According to DFT (r2SCAN), Nb2VAlB8 in P6/mmm has a K0 of 258 GPa.

At the r2SCAN and r2SCAN+rVV10 level, AgMgGaSe3 in Cm shows a largest component of the Pockels tensor of 4.91 pm/V, a largest product of the cubed refractive index and the Pockels coefficient of 75.2 pm/V and a largest n³r divided by the dielectric constant along the field of 9.02 pm/V.

According to hybrid DFT (HSE06), MgCd4S2Te3 in R3m has a softest optical mode frequency at q = 0 (negative if unstable) of 23.88 cm⁻¹.

According to PET-MAD-S 1.6 (machine-learned potential), PdCl3F in Cm has a speed of sound (shear waves, polycrystal) of 1.921 km/s and a Debye temperature ΘD from the average sound velocity of 234.6 K.

At the DFT (r2SCAN) level, MgCu in Pm-3m shows a Cu 3d projected DOS at the Fermi level (states/eV per Cu atom) of 0.054.

According to DFT (r2SCAN), Ti3Co2Al in P4/mmm has an interband ε2 averaged over 800–2500 nm of 31.

According to HISS, CaFeOS in P21 ((100) in-plane biaxial strain of +1.2%) has an average volume per atom of 18.2 A^3/atom. In experiments on unstrained CaFeOS (P63mc), the volume is 17.29 Å³/atom (293 K, diffraction).

According to r2SCAN+U, olivine MgCoSiO4 (for T = 600 K) has a κL of 4.1 W/(m·K), an isotope-pure lattice thermal conductivity (LTC) of 4.2 W/(m·K), a κL at 100 nm grain size of 3.4 W/(m·K), a thermal diffusivity of the lattice of 1.2 mm²/s, a heat capacity at constant volume (Cv) of 3.53 MJ/(m³ K) and a heat-capacity-weighted anharmonic linewidth-to-frequency ratio in percent of 3.5.

According to mBJ, Ca3PbS4 in P4/mmm has a computed direct gap Eg,dir of 1.859 eV.

According to DFT (r2SCAN), Hf2InB2 in Cmmm has an interband ε2 averaged over 800–2500 nm of 19.

According to DFT (r2SCAN), ZrRu2O6 in Pmn21 has an E_f of -1.99 eV/atom.

At the r2SCAN+rVV10 level, BiGaTe in Pnma shows an average volume per atom of 31.2 A^3/atom.

At the r2SCAN+rVV10 with HSE06 band edges level, V_Zn in zinc telluride (growth conditions most conducive to defect formation) (remark: further charges may be stable) shows a formation energy with the Fermi level at midgap of 0.21 eV.

At the DFT (r2SCAN) level, the (11-21) face of GdPdZn in P-62m shows a surface energy per unit area of 1.13 J/m².

At the r2SCAN+rVV10 level, amorphous Hf0.58La0.28Si0.08Ba0.06OxNy (N/(N+O) = 0.14) (remark: a learned potential made the glass) shows a specific heat capacity in the harmonic approximation at 100 K of 0.134 J/g·K, a specific heat capacity in the harmonic approximation at 150 K of 0.191 J/g·K, a specific heat capacity in the harmonic approximation at 200 K of 0.234 J/g·K, a specific heat capacity in the harmonic approximation at 250 K of 0.266 J/g·K, a specific heat capacity in the harmonic approximation at 300 K of 0.289 J/g·K and a specific heat capacity in the harmonic approximation at 400 K of 0.318 J/g·K.

At the r2SCAN+rVV10 shifted to the HSE06 gap level, Ag4CuCl5 in R3m shows a real part of the refractive index at 589 nm with the electric field perpendicular to c of 1.98 and a nc(589 nm) of 2.41.

According to DFT (r2SCAN), Ca3Rh6Si5 in Pmmn has an E_f of -0.93 eV/atom.

According to r2SCAN+U, MgNi2SbO6 in R3 has an E_f of -1.70 eV/atom.

According to DFT (r2SCAN), SrCu2Se2 in P-3m1 has a computed band gap Eg of 0.95 eV.

At the DFT (r2SCAN) level, Rb4NaPu3O12 in Im-3m shows an electron effective mass mn* (density of states) of 1.5 m₀, a CB effective density of states at 300 K of 4.8e+19 cm^-3, a splitting between the lowest CB and the next like-spin CB of 0.44 eV, a spin splitting between the conduction band edges of 0.34 eV, a hole eff. mass of 5.7 m₀ and a hole density-of-states effective mass of 3.5 m₀.

According to DFT (LDA), MnPd2 in Cmcm (remark: not the ground state) has a magnetization M of 1.44 μB per atom.

According to DFT (r2SCAN), Rb2K3IrO6 in C2/m has a bulk/shear modulus ratio of 2.01, a vl of 3.69 km/s, a transverse acoustic velocity of 2.02 km/s, an average sound velocity of 2.25 km/s, a θD of 256 K and a glass limit of κ_lat of 0.63 W/(m·K).

According to r2SCAN+rVV10, RaYAgSe3 in Cmcm has a NN Ag–Se separation of 2.61 angstrom, a NN Y–Se separation of 2.89 angstrom and a NN Ra–Se separation of 3.31 angstrom.

According to DFT (r2SCAN), Ca2Cu2In in Cmmm has a density of states at the Fermi level of 0.56 per eV per atom.

According to r2SCAN+rVV10, In2Bi in Immm has an unscreened free-electron (Drude) plasma energy of 8.51 eV, an unscreened plasma energy (minimum over polarisation directions) of 6.67 eV, a lowest plasmon energy of 12.01 eV, a plasmonic quality factor −ε1/ε2 at 633 nm of 1.3, a solar-weighted absorptance of an optically thick sample of 18 % and a visible transmittance T_vis at a film thickness of 10 nm of 18 %.

According to hybrid DFT (HSE06), K3SrCd2Cl9 in P-3m1 has a computed band gap Eg of 4.63 eV.

According to DFT-PBEsol, TiPt3 in Pmmn has a reflectance at 589 nm of 55.88 %, an extinction coefficient κ (λ = 589 nm) of 3.195 and an extinction coefficient κ (λ = 193 nm) of 1.980.

At the GAM level, ZrAu2Ga in Fm-3m shows an E_f of -0.34 eV/atom.

According to DFT-PBEsol, Hf3Zn3N in Fd-3m has an E_f of -0.79 eV/atom.

According to DFT (r2SCAN), ZnSiTeO6 in P-31c (for T = 600 K) has a κL of 3.9 W/(m·K), an isotope-pure lattice thermal conductivity (LTC) of 3.9 W/(m·K), a κL at 100 nm grain size of 3.2 W/(m·K), a thermal diffusivity of the lattice of 1.1 mm²/s, a heat capacity at constant volume (Cv) of 3.61 MJ/(m³ K) and a heat-capacity-weighted anharmonic linewidth-to-frequency ratio in percent of 2.9.

At the DFT (r2SCAN) level, MgSb2O2(PO4)2 in P1 shows a mean Mg Bader volume of 5.3 Å^3, a mean Sb Bader volume of 13.8 Å^3, a mean P Bader volume of 2.9 Å^3 and a mean O Bader volume of 16.9 Å^3.

According to r2SCAN+U, CuCd2(PO4)2 in P-1 has an energy above the convex hull of 0.0 meV per atom and a mass density of 4.84 g/cm3.